First-principles data

## Al₂Co₂La₂C [C2/m]
r2SCAN meta-GGA results
hull distance: 55 meV atom⁻¹
cohesive energy of the solid: 4.94 eV per atom
density of states at the Fermi level: 0.44 per eV per atom
Sommerfeld parameter γ from the bare DOS at EF: 7.21 mJ/(mol K²)
crystallographic density Dx: 5.75 g cm⁻³

## Al₄Au₃Zr₂ [Cmce]
r2SCAN meta-GGA results
hull distance: 5 meV atom⁻¹
cohesive energy of the solid: 4.62 eV per atom
density of states at the Fermi level: 0.29 per eV per atom
Sommerfeld parameter γ from the bare DOS at EF: 6.12 mJ/(mol K²)
crystallographic density Dx: 9.25 g cm⁻³
formation energy per atom including spin-orbit coupling: -0.645 eV per atom

## Cu₉Mn₃Ce₂P₇ [P-6]
r2SCAN meta-GGA results
hull distance: 10 meV atom⁻¹
cohesive energy of the solid: 4.21 eV per atom
density of states at the Fermi level: 0.10 per eV per atom
Sommerfeld parameter γ from the bare DOS at EF: 4.8 mJ/(mol K²)
crystallographic density Dx: 6.68 g cm⁻³

## Ho5Rh3 [P63/mcm]
r2SCAN meta-GGA results
hull distance: 35 meV atom⁻¹
density of states at the Fermi level: 0.67 per eV per atom
Sommerfeld parameter γ from the bare DOS at EF: 12.56 mJ/(mol K²)
crystallographic density Dx: 10.45 g cm⁻³
μ_net without 4f moments: 0.57 μB per formula unit

## SnRhAuS₃ [Cmcm]
r2SCAN meta-GGA results
hull distance: 88 meV atom⁻¹
cohesive energy of the solid: 3.91 eV per atom
density of states at the Fermi level: 0.29 per eV per atom
Sommerfeld parameter γ from the bare DOS at EF: 4.02 mJ/(mol K²)
crystallographic density Dx: 6.98 g cm⁻³
formation energy per atom including spin-orbit coupling: -0.411 eV per atom

## Sc₂GeSe [R-3m]
r2SCAN meta-GGA results
hull distance: 2 meV atom⁻¹
cohesive energy of the solid: 5.04 eV per atom
density of states at the Fermi level: 0.15 per eV per atom
Sommerfeld parameter γ from the bare DOS at EF: 1.40 mJ/(mol K²)
crystallographic density Dx: 4.80 g cm⁻³

## Y3Ir2Cu [Pnma]
r2SCAN meta-GGA results
hull distance: 25 meV atom⁻¹
cohesive energy of the solid: 5.78 eV per atom
density of states at the Fermi level: 0.48 per eV per atom
Sommerfeld parameter γ from the bare DOS at EF: 6.72 mJ/(mol K²)
crystallographic density Dx: 9.18 g cm⁻³
formation energy per atom including spin-orbit coupling: -0.678 eV per atom

## NiCo₇Fe₂ [C2/m]
r2SCAN meta-GGA results
hull distance: 106 meV atom⁻¹
cohesive energy of the solid: 4.70 eV per atom
density of states at the Fermi level: 0.84 per eV per atom
Sommerfeld parameter γ from the bare DOS at EF: 19.7 mJ/(mol K²)
crystallographic density Dx: 8.80 g cm⁻³

## Ru₂MgSi [Fm-3m]
r2SCAN meta-GGA results
hull distance: 70 meV atom⁻¹
cohesive energy of the solid: 5.10 eV per atom
density of states at the Fermi level: 0.80 per eV per atom
Sommerfeld parameter γ from the bare DOS at EF: 7.60 mJ/(mol K²)
crystallographic density Dx: 8.03 g cm⁻³

## Ca2MgCu3 [R-3m]
r2SCAN meta-GGA results
hull distance: 93 meV atom⁻¹
cohesive energy of the solid: 2.95 eV per atom
density of states at the Fermi level: 0.49 per eV per atom
Sommerfeld parameter γ from the bare DOS at EF: 6.96 mJ/(mol K²)
crystallographic density Dx: 4.22 g cm⁻³

## AuTi₃C [Pm-3m]
r2SCAN meta-GGA results
hull distance: 0.0 meV atom⁻¹
cohesive energy of the solid: 5.74 eV per atom
density of states at the Fermi level: 0.38 per eV per atom
Sommerfeld parameter γ from the bare DOS at EF: 4.45 mJ/(mol K²)
crystallographic density Dx: 8.11 g cm⁻³
formation energy per atom including spin-orbit coupling: -0.743 eV per atom

## Al₄PtGe [P4/mmm]
r2SCAN meta-GGA results
hull distance: 0.0 meV atom⁻¹
cohesive energy of the solid: 4.49 eV per atom
density of states at the Fermi level: 0.20 per eV per atom
Sommerfeld parameter γ from the bare DOS at EF: 2.76 mJ/(mol K²)
crystallographic density Dx: 5.84 g cm⁻³
formation energy per atom including spin-orbit coupling: -0.509 eV per atom

## WNb₃Te₆Se₂ [Imm2]
r2SCAN+rVV10 results
hull distance: 51 meV atom⁻¹
cohesive energy of the solid: 4.61 eV per atom
density of states at the Fermi level: 0.37 per eV per atom
Sommerfeld parameter γ from the bare DOS at EF: 10.4 mJ/(mol K²)
crystallographic density Dx: 7.57 g cm⁻³
formation energy per atom including spin-orbit coupling: -0.506 eV per atom

## AuY₄Te₂S [P2/m]
r2SCAN+rVV10 results
hull distance: 48 meV atom⁻¹
cohesive energy of the solid: 5.24 eV per atom
density of states at the Fermi level: 0.55 per eV per atom
Sommerfeld parameter γ from the bare DOS at EF: 10.40 mJ/(mol K²)
crystallographic density Dx: 6.62 g cm⁻³
formation energy per atom including spin-orbit coupling: -1.595 eV per atom

## AlIr₂Mg₂ [Immm]
r2SCAN meta-GGA results
hull distance: 115 meV atom⁻¹
cohesive energy of the solid: 4.81 eV per atom
density of states at the Fermi level: 0.34 per eV per atom
Sommerfeld parameter γ from the bare DOS at EF: 4.00 mJ/(mol K²)
crystallographic density Dx: 9.10 g cm⁻³
formation energy per atom including spin-orbit coupling: -0.546 eV per atom

## ScMg2Au [F-43m]
r2SCAN meta-GGA results
hull distance: 52 meV atom⁻¹
cohesive energy of the solid: 3.17 eV per atom
density of states at the Fermi level: 0.42 per eV per atom
Sommerfeld parameter γ from the bare DOS at EF: 4.00 mJ/(mol K²)
crystallographic density Dx: 6.30 g cm⁻³
formation energy per atom including spin-orbit coupling: -0.471 eV per atom

## Gd₅Si₄ [Pnma]
r2SCAN meta-GGA results
hull distance: 0.0 meV atom⁻¹
cohesive energy of the solid: 5.13 eV per atom
density of states at the Fermi level: 0.35 per eV per atom
Sommerfeld parameter γ from the bare DOS at EF: 7.29 mJ/(mol K²)
crystallographic density Dx: 6.91 g cm⁻³
lab value: density 7.062 g/cm³ (X-ray)

## FeNbTa [I4mm]
r2SCAN meta-GGA results
hull distance: 75 meV atom⁻¹
cohesive energy of the solid: 6.34 eV per atom
density of states at the Fermi level: 0.44 per eV per atom
Sommerfeld parameter γ from the bare DOS at EF: 3.12 mJ/(mol K²)
crystallographic density Dx: 11.49 g cm⁻³
formation energy per atom including spin-orbit coupling: 0.008 eV per atom

## HoSe₂ [P4/nmm]
r2SCAN meta-GGA results
hull distance: 49 meV atom⁻¹
density of states at the Fermi level: 0.13 per eV per atom
Sommerfeld parameter γ from the bare DOS at EF: 0.93 mJ/(mol K²)
crystallographic density Dx: 7.94 g cm⁻³

## ordered AuGa₁.₅Al₀.₅ [P-4m2]
r2SCAN meta-GGA results
hull distance: 4 meV atom⁻¹
cohesive energy of the solid: 3.45 eV per atom
density of states at the Fermi level: 0.30 per eV per atom
Sommerfeld parameter γ from the bare DOS at EF: 2.10 mJ/(mol K²)
crystallographic density Dx: 9.39 g cm⁻³
formation energy per atom including spin-orbit coupling: -0.320 eV per atom

## IrNbTaZr [F-43m]
r2SCAN meta-GGA results
hull distance: 104 meV atom⁻¹
cohesive energy of the solid: 7.25 eV per atom
density of states at the Fermi level: 0.78 per eV per atom
Sommerfeld parameter γ from the bare DOS at EF: 7.36 mJ/(mol K²)
crystallographic density Dx: 13.26 g cm⁻³
formation energy per atom including spin-orbit coupling: -0.458 eV per atom

## InCa₂N [R-3m]
r2SCAN meta-GGA results
hull distance: 58 meV atom⁻¹
cohesive energy of the solid: 3.62 eV per atom
density of states at the Fermi level: 0.28 per eV per atom
Sommerfeld parameter γ from the bare DOS at EF: 2.64 mJ/(mol K²)
crystallographic density Dx: 3.79 g cm⁻³
lab value: InCa2N (Cmcm): Sommerfeld coefficient 4.24 mJ/(mol K²) (below 1.2 K, from the heat capacity, on a polycrystal); InCa2N (orthorhombic): density 3.915 g/cm³ (single crystal, 160 K, X-ray density from lattice parameters)

## Ga₂FeY₈ [C2/m]
r2SCAN meta-GGA results
hull distance: 112 meV atom⁻¹
cohesive energy of the solid: 4.12 eV per atom
density of states at the Fermi level: 0.83 per eV per atom
Sommerfeld parameter γ from the bare DOS at EF: 21.6 mJ/(mol K²)
crystallographic density Dx: 5.06 g cm⁻³

## Cr2As [P-62m]
r2SCAN meta-GGA results
hull distance: 89 meV atom⁻¹
cohesive energy of the solid: 3.46 eV per atom
density of states at the Fermi level: 0.39 per eV per atom
Sommerfeld parameter γ from the bare DOS at EF: 2.79 mJ/(mol K²)
crystallographic density Dx: 6.50 g cm⁻³
lab value: Cr2As (P4/nmm): density 7.04 g/cm³